{"formula": "B2 TiIr(100) surface", "case": "terminated by a half layer of Ir over Ti", "xc": "r2SCAN meta-GGA", "surface energy [J/m²]": 2.22}
{"formula": "WN2", "sg": "Fd-3m", "xc": "r2SCAN meta-GGA", "electron effective mass [electron masses]": 0.21}
{"formula": "Y3O4F", "sg": "C2/m", "xc": "r2SCAN meta-GGA", "density [g/cm³]": 5.37, "energy above competing phases [meV/atom]": 44, "cohesive energy [eV/atom]": 7.03}
{"formula": "Zr5TiZn6", "sg": "Cmmm", "xc": "r2SCAN meta-GGA", "plasma frequency [eV]": 1.67, "rms Fermi velocity [×10⁵ m/s]": 3.36, "resistivity times mean free path [×10⁻¹⁶ Ω m²]": 61.7, "lowest plasma frequency [eV]": 1.62, "highest plasma frequency [eV]": 1.72, "resistivity times mean free path along best axis [×10⁻¹⁶ Ω m²]": 59.1}
{"formula": "1T-PtS2(0001) surface", "case": "terminated by S over Pt", "xc": "r2SCAN+rVV10", "surface energy [J/m²]": 0.19}
{"formula": "LiCePu2S4", "sg": "P2/m", "xc": "r2SCAN meta-GGA", "mean Bader charge (Li) [e]": 0.92, "mean Bader charge (Ce) [e]": 1.70, "mean Bader charge (Pu) [e]": 1.56, "mean Bader charge (S) [e]": -1.43}
{"formula": "Tl3VSe4", "sg": "I-43m", "xc": "r2SCAN+rVV10", "isochoric specific heat at 298 K [J/(g K)]": 0.195}
{"formula": "ZrAu5Sb", "sg": "P4/mmm", "xc": "HSE06 hybrid DFT", "lowest optical phonon at the zone centre (negative if imaginary) [cm⁻¹]": 52.73}
{"formula": "6H-SiC(000-1) contacted by Ti2Ga", "xc": "r2SCAN meta-GGA", "interface energy [J/m²]": 1.02}
{"formula": "Pd6Cu2Zn", "sg": "C2/m", "xc": "r2SCAN meta-GGA", "permittivity at 633 nm (ε1)": -11, "permittivity at 633 nm (ε2)": 19}
{"formula": "LaSnF7", "sg": "P21", "xc": "r2SCAN meta-GGA", "remark": "signs depend on the cell's orientation", "piezoelectric stress coefficient (e14) [C/m²]": 0.03, "piezoelectric stress coefficient (e16) [C/m²]": -0.11, "piezoelectric stress coefficient (e21) [C/m²]": -0.21, "piezoelectric stress coefficient (e22) [C/m²]": -0.32, "piezoelectric stress coefficient (e23) [C/m²]": -0.13, "piezoelectric stress coefficient (e25) [C/m²]": -0.04}
{"formula": "SnSi7", "sg": "P3m1", "case": "+3.6% equibiaxial strain in (0001)", "xc": "r2SCAN meta-GGA", "strain normal to the (0001) plane [%]": -0.984}
{"formula": "LaYZn2As2O2", "sg": "P4mm", "case": "Al on Zn's site, in the growth that favours it most", "xc": "r2SCAN with HSE06 band edges", "formation energy with Fermi level at valence band top (charge +1) [eV]": 0.91, "formation energy with Fermi level at valence band top (charge 0) [eV]": 2.48, "formation energy with Fermi level at valence band top (charge -1) [eV]": 4.47}
{"formula": "NiTaO4", "sg": "I41md", "case": "absolute temperature 300 K", "xc": "r2SCAN+U", "cubic forces at classical thermal displacements percent of harmonic": 16, "four phonon percent of heat carrying phonons scattering": 7, "tunnelling percent of conductivity": 5}
{"formula": "KNaNdTaO5", "sg": "P4/nmm", "xc": "r2SCAN meta-GGA", "remark": "4f levels left out", "energy above hull [meV/atom]": 0.0, "density [g/cm³]": 5.71, "formation energy with spin-orbit coupling [eV/atom]": -2.958}
{"formula": "MnNi5", "sg": "Cmmm", "xc": "MACE-MPA-0 (machine-learned potential)", "bulk modulus [GPa]": 184}
{"formula": "VMn", "sg": "Pm-3m", "xc": "r2SCAN meta-GGA", "volume [Å³ per atom]": 13.2, "experiment": "volume 12.19 Å³/atom (diffraction)"}
{"formula": "Ra2LaPtO6", "sg": "Fm-3m", "xc": "r2SCAN meta-GGA", "unscreened plasma energy of free electrons [eV]": 1.36, "lowest plasmon [eV]": 0.73, "width of clear window above plasmon [eV]": 0.28, "sunlight absorbed by an opaque piece [%]": 85, "daylight through a 10 nm film [%]": 90, "mean interband ε2 from 800 to 2500 nm": 1.2}
{"formula": "Sr2SnGeSe5", "sg": "Cmc21", "xc": "r2SCAN+rVV10", "elastic constant (C44) [GPa]": 16.9, "elastic constant (C55) [GPa]": 34.7, "elastic constant (C66) [GPa]": 25.4}
{"formula": "CsTmZnSe3", "sg": "Cmcm", "xc": "r2SCAN+rVV10", "mean Bader charge (Cs) [e]": 0.81, "mean Bader charge (Tm) [e]": 1.91, "mean Bader charge (Zn) [e]": 0.73, "mean Bader charge (Se) [e]": -1.15}
{"formula": "PbHg4F10", "sg": "I4/m", "xc": "r2SCAN shifted to the HSE06 gap", "refractive index at long wavelengths": 1.84, "electronic permittivity": 3.37, "refractive index at 589 nm": 1.90, "birefringence at long wavelengths": 0.009, "birefringence at 589 nm": 0.015, "Abbe number": 16}
{"formula": "Rb3AcNp2O9", "sg": "P-3m1", "xc": "r2SCAN shifted to the HSE06 gap", "onset of direct absorption at 1 per μm [eV]": 4.24, "theoretical onset above band gap [eV]": 0.63, "onset of direct absorption at 10 per μm [eV]": 4.38, "direct absorption at 589 nm [per μm]": 0.00, "efficiency of an ideal solar cell 0.5 μm thick by direct absorption [%]": 0.1}
{"formula": "ZrMo2N", "sg": "P4/nmm", "xc": "HSE06 hybrid DFT", "density of states within about 0.2 eV of the Fermi level [states/eV per atom]": 0.312, "shear modulus (Hill average) [GPa]": 138.8, "Young's modulus (Hill average) [GPa]": 354.9, "elastic constant C11 [GPa]": 513.9, "elastic constant C12 [GPa]": 145.1, "elastic constant C13 [GPa]": 151.1}
{"formula": "ZrPt2Ag", "sg": "I4/mmm", "xc": "DFT (PBEsol)", "formation energy [eV per atom]": -0.77}